Calculated properties

Compound	Symmetry	Functional	Result	observed
titanite-type CaGe2O5	C2/c	r2SCAN+rVV10	V/N 11.3 Å^3/atom	CaGe2O5 (P1): volume = 11.28 Å³/atom (diffraction)
HfMg2O4	Imma	r2SCAN+U	V/N 11.7 Å^3/atom	-
ThLaI6	I4/m	r2SCAN+rVV10	density ρ 5.48 g/cm3; cohesive energy 3.84 eV atom⁻¹	-
RbI2O5F	Pc	r2SCAN+rVV10	magnetic moment per atom 0.00 μ_B/atom	-